Computed values

At the r2SCAN+D4 level, AcOBr (P4/nmm) shows a calculated Eg of 4.6 eV.

According to r2SCAN, Cd3Pd4Tb (Im-3m) (remark: 4f levels left out) has a calculated Eg of 0.0 eV.

At the r2SCAN level, ordered In0.5Sc0.5N (P3m1) shows a calculated Eg of 1.8 eV.

At the HSE06 level, BiSeBr (Pmn2_1) shows a calculated Eg of 1.9 eV. In the lab, BiSeBr (Pnma) shows a band gap of 1.5 eV (experimental value quoted from Springer Materials).

At the HSE06 level, 3R-CoAgO2 shows a calculated Eg of 2.7 eV.

At the HSE06 level, Cs6O2Te (P31m) shows a calculated Eg of 2.5 eV.

According to HSE06+D3, Ga2MgSe4 (R-3m) has a calculated Eg of 1.4 eV. As measured, it has a band gap of 2.2 eV (290 K, optical absorption).

At the HSEsol level, rock-salt CdS (Fm-3m) shows a calculated Eg of 1.1 eV. Experimentally, CdS (phase not stated) has a band gap of 2.5 eV (macroscopic crystal).